Calculated properties

monoclinic calcium metagermanate (No. 15) | r²SCAN | bulk modulus B 95 GPa; vs measured: CaGeO3 (GdFeO3-type perovskite, Pnma): bulk modulus = 194 GPa (isothermal, from high-pressure compression)
hexagonal ScMgB4 (No. 191) | r²SCAN | bulk modulus B 170 GPa
orthorhombic Dy2Ru2Be (No. 71) | r²SCAN | bulk modulus B 117 GPa
orthorhombic manganese disilicide (No. 70) | r²SCAN | bulk modulus B 169 GPa
FeRhPd6 (Fm-3m) | r²SCAN | bulk modulus B 194 GPa
hexagonal LaZn3N3 (No. 194) | r²SCAN | bulk modulus B 138 GPa
Mg5InSi (P4/mmm) | GGA-PBEsol | bulk modulus B 46 GPa
chalcopyrite zinc germanium phosphide (No. 122) | r²SCAN | bulk modulus B 86 GPa; vs measured: bulk modulus = 79 GPa (energy-dispersive x-ray diffraction in a diamond anvil cell)